With DFT (r2SCAN), we obtain for the (001) surface of Sc5HfN4 (space group C2/m) (ending in Sc over N and Sc) an electron work function of 3.63 eV.

Calculations on FrHg$_{5}$Cl$_{11}$ (space group C2/m) with r2SCAN+rVV10 yield a Hg 5d PDOS per atom integrated over occupied states of 9.9, a centroid of the occupied Hg 5d PDOS (E$_{VBM}$ = 0) of -5.29 eV, a Cl 3p PDOS per atom integrated over occupied states of 5.6 and a centroid of the occupied Cl 3p PDOS (E$_{VBM}$ = 0) of -1.52 eV.

Calculations on mobile holes (h⁺) in Ba$_{2}$NdBiO$_{6}$ (space group C2/m) with hybrid DFT (HSE06) yield a Seebeck coefficient α for a doping density of 1e+18/cm³ at 900 K of 877 μV K⁻¹, a Seebeck coefficient α for a doping density of 1e+19/cm³ at 900 K of 678 μV K⁻¹, a Seebeck coefficient α for a doping density of 1e+20/cm³ at 900 K of 480 μV K⁻¹ and a Seebeck coefficient α for a doping density of 1e+21/cm³ at 900 K of 285 μV K⁻¹.

Calculations on VMn$_{3}$Ir$_{4}$ (space group Pmmm) with DFT (r2SCAN) (remark: metallic, and in good metals electrons carry most of the heat) yield a Pugh ratio (K/G) of 1.87, a longitudinal speed of sound of 5.18 km s⁻¹, a speed of sound (transverse waves) of 2.90 km s⁻¹, an average speed of sound of 3.23 km s⁻¹, a Debye temperature (Θ$_{D}$) of 402 K and an amorphous limit of the lattice thermal conductivity of 1.1 W/m·K.

Calculations on YIrGa$_{4}$Al (space group P4/mmm) with DFT (r2SCAN) yield a reflectivity (450 nm) of 47 %, a reflectivity (550 nm) of 56 %, a reflectivity (633 nm) of 57 % and a reflectivity (650 nm) of 57 %.

Calculations on RbGd$_{3}$F$_{10}$ (space group P6$_{3}$mc) with DFT (r2SCAN) yield a vibrational contribution to the free energy at 50 K of 42 meV per atom, a vibrational contribution to the free energy at 100 K of 39 meV per atom, a vibrational contribution to the free energy at 200 K of 25 meV per atom, a vibrational contribution to the free energy at 298 K of 0.0 meV per atom, a vibrational contribution to the free energy at 600 K of -115 meV per atom and a vibrational contribution to the free energy at 1000 K of -327 meV per atom.

Calculations on Ni$_{9}$GaAs$_{2}$ (space group P4/mmm) with DFT (r2SCAN) yield an unscreened free-electron (Drude) plasma energy of 2.39 eV, a lowest principal unscreened plasma frequency of 1.99 eV, a lowest plasmon energy of 18.53 eV, a plasmonic quality factor −ε$_{1}$/ε$_{2}$ at 633 nm of 0.65, an α$_{s}$ (opaque sample) of 35 % and a daylight transmittance of a 10 nm film of 21 %.

With r2SCAN+U, we obtain for NiPtO$_{4}$ (space group Cmmm) a DOS(E$_{F}$) of 0.053 per eV per atom.

Calculations on SrCaPd (space group Pnma) with DFT (r2SCAN) yield a volume per atom of 30.5 Å³/atom.

Calculations on Fe(CO$_{3}$)(O$_{2}$) (space group P1) with r2SCAN+U+rVV10 yield a linear pressure coefficient of E$_{g}$ of 11.2 meV/GPa, a calculated band gap volume deformation potential of -0.65 eV, a calculated direct-gap volume deformation potential a$_{V}$ of -0.97 eV, a d ln M/d ln V of 0.03 and a bulk modulus −V(∂P/∂V) of 58.2 GPa.

With DFT (r2SCAN), we obtain for Mo$_{3}$C$_{2}$ (space group R-3c) an unscreened free-electron (Drude) plasma energy of 4.61 eV, a lowest principal unscreened plasma frequency of 4.55 eV, a plasmonic quality factor −ε$_{1}$/ε$_{2}$ at 633 nm of 0.07, an α$_{s}$ (opaque sample) of 37 %, a daylight transmittance of a 10 nm film of 17 % and a width of the hyperbolic region of 0.00 eV.

Calculations on C2/m Ni$_{3}$Sn$_{4}$(001) on Fm-3m Co$_{2}$MnGa(100) with r2SCAN+rVV10 yield an ideal work of separation of 3.87 J m-2, a closest atomic contact across the interface of 2.38 Å and a contact potential V$_{c}$ of 0.04 eV.

With r2SCAN+rVV10, we obtain for C$_{16}$H$_{10}$N$_{4}$O$_{4}$PbS$_{2}$ (space group P2/c) a S 3p PDOS per atom integrated over occupied states of 3.9 and a centroid of the occupied S 3p PDOS (E$_{VBM}$ = 0) of -3.65 eV.

With hybrid DFT (HSE06), we obtain for P on the C site paired with vanadium on the Si site in 4H-silicon carbide a (2+/+) double donor level above the valence band of 0.66 eV, a (2+/+) double donor level below the conduction band of 2.48 eV, a (+/0) donor level above the valence band of 1.51 eV and a (+/0) donor level below the conduction band of 1.63 eV.

Calculations on bismuth(III) oxide (Bi$_{2}$O$_{3}$) (space group I2$_{1}$3) with DFT (r2SCAN) yield a volume per atom of 18.1 Å³/atom. As measured, Bi2O3 (P-421c) has a volume of 16.88 Å³/atom (diffraction).

Calculations on SrLa$_{8}$Hf$_{15}$Ir$_{16}$ (space group P-4m2) with DFT (PBEsol) yield a bulk modulus B of 133 GPa.

With r2SCAN+rVV10, we obtain for amorphous PSe (atomic ratio P:Se = 13:87) (remark: a learned potential made the glass) a high-frequency dielectric constant of 7.93 and a static dielectric constant (electronic + ionic) of 12.3.

Calculations on In3Te (space group Imm2) with r2SCAN+rVV10 yield an In 5s partial density of states at the Fermi level per eV per In atom of 0.11, an In 5p partial density of states at the Fermi level per eV per In atom of 0.22, a Te 5s partial density of states at the Fermi level per eV per Te atom of 0.019 and a Te 5p partial density of states at the Fermi level per eV per Te atom of 0.22.

Calculations on Li$_{2}$CdSiO$_{4}$ (space group Pmn2$_{1}$) with DFT (r2SCAN) yield a static relative permittivity of 6.9.

With DFT (r2SCAN), we obtain for the (11-23) Ta$_{4}$Si$_{3}$N$_{8}$ surface (space group P6$_{3}$/mmc) (remark: may be polar) a surface energy σ of 1.73 J m-2.

With DFT (r2SCAN), we obtain for Co$_{2}$Ni$_{3}$ (space group C2/m) a saturation magnetic polarisation J$_{s}$ of 1.26 T and a DOS spin polarization at E$_{F}$ of -72 %. Measurements on Ni0.6Co0.4 (alloy, fcc, Fm-3m) find a saturation magnetisation of 1.16 T.

Calculations on LaRhAuSi$_{2}$ (space group I-4m2) with DFT (r2SCAN) yield a plasma energy ħω_p of 4.56 eV, an RMS Fermi velocity of 4.70 ×10⁵ m/s, a ρλ of 12.3 ×10⁻¹⁶ Ω m², a minimum plasma frequency of 4.01 eV, a highest plasma frequency ω$_{p}$ in any direction of 5.49 eV and a ρλ along the most favorable axis of 9.63 ×10⁻¹⁶ Ω m².

With r2SCAN+rVV10, we obtain for Cs2LiPbBr5 (space group Cmc21) a Bader partial charge averaged over Cs sites of 0.84 e, a Bader partial charge averaged over Li sites of 0.90 e, a Bader partial charge averaged over Pb sites of 1.19 e and a Bader partial charge averaged over Br sites of -0.75 e.

Calculations on the (100) InNHCl surface (space group P2$_{1}$/c) with HSE06, as a correction to r2SCAN+rVV10 yield a surface HSE06 ionisation potential (IP) for the lowest-energy facet of 7.20 eV and a surface HSE06 electron affinity of 3.47 eV.

With r2SCAN+rVV10, we obtain for Fm-3m Al(111) on Cmc2$_{1}$ Gd$_{3}$GaO$_{6}$(110) a closest atomic contact across the interface of 1.89 Å and an interface dipole potential of 2.09 eV.

Calculations on In$_{6}$SnI$_{8}$ (space group R-3) with r2SCAN+rVV10 yield an E$_{f}$ of -0.47 eV atom⁻¹.

With DFT (r2SCAN), we obtain for VCrB$_{2}$ (space group Amm2) a total magnetic moment per atom of 0.00 μB/atom.

Calculations on a Te vacancy (VTe) in Ba$_{4}$Nb$_{2}$TeO$_{12}$ (space group R3m) (growth conditions giving the lowest defect formation energy) with r2SCAN with HSE06 band edges yield a defect formation energy at the valence band maximum (q = -1) of 6.06 eV, a defect formation energy at the valence band maximum (q = -2) of 8.63 eV, a defect formation energy at the valence band maximum (q = -3) of 12.24 eV, a defect formation energy at the valence band maximum (q = -4) of 15.08 eV and a defect formation energy at the valence band maximum (q = -6) of 22.00 eV.

With r2SCAN with HSE06 band edges, we obtain for an O vacancy (VO) in Sm$_{2}$O$_{2}$(CN$_{2}$) (space group P-3m1) (growth conditions giving the lowest defect formation energy) (remark: further charges may be stable) a defect formation energy at the valence band maximum (q = +2) of -4.09 eV, a defect formation energy at the valence band maximum (q = +1) of -1.47 eV, a defect formation energy at the valence band maximum (q = 0) of 2.07 eV, a defect formation energy at the valence band maximum (q = -1) of 6.71 eV, a defect formation energy at the valence band maximum (q = -2) of 11.50 eV and a defect formation energy at the valence band maximum (q = -3) of 16.76 eV.

Calculations on the (001) surface of Ba2ScO4 (space group I4/mmm) (13.2 Å film) with hybrid DFT (HSE06) (remark: doubtful: it includes the strain energy of another functional's geometry) yield a surface energy σ of 0.48 J m-2.

Calculations on SrSnSe$_{2}$ (space group R-3m) with DFT (PBEsol) (remark: doubtful) yield a static relative permittivity of 33.2.

With r2SCAN+SOC, we obtain for negative charge carriers (e⁻) in NaI·2H$_{2}$O (space group P-1) a Seebeck coefficient α for a doping density of 1e+18/cm³ at 900 K of -517 μV K⁻¹, a Seebeck coefficient α for a doping density of 1e+19/cm³ at 900 K of -321 μV K⁻¹ and a Seebeck coefficient α for a doping density of 1e+20/cm³ at 900 K of -143 μV K⁻¹.